Simulation summary

Compound	Symmetry	experimental value	Method	Remark	E_form [eV/atom]
Lu2NpSc2Pt5	Cmcm, No. 63	-	r2SCAN meta-GGA	-	-1.25
Nb3AsI6	P-6, No. 174	-	r²SCAN+rVV10	-	-0.66
NaCu2O3	Pmmn	-	r2SCAN meta-GGA	-	-0.97
KSb	P2_1/c, No. 14	formation enthalpy = -83 kJ/mol (298 K, thermochemical tables)	r²SCAN+rVV10	-	-0.57
LiGaH4	Cmcm	-	r²SCAN+rVV10	-	-0.15
EuPdBi	P6_3mc, No. 186	-	r2SCAN meta-GGA	-	-0.83
Ba2OI2	Cmmm, No. 65	-	r²SCAN+D3(BJ)	doubtful: it includes the strain energy of another functional's geometry	-2.42
RbYbBr3	Pnma, No. 62	-	r²SCAN+rVV10	-	-2.14
NiIr3Si2	P2_1/m, No. 11	-	r2SCAN meta-GGA	-	-0.52
B2 RuAl	-	formation enthalpy = -120 kJ/mol, or -0.64 eV/atom	DFT (PBE)	-	-0.64
LuGaGeO5	Pbam, No. 55	-	r2SCAN meta-GGA	-	-2.60
K3Sc2V3O12	C2/c, No. 15	-	r2SCAN meta-GGA	-	-2.90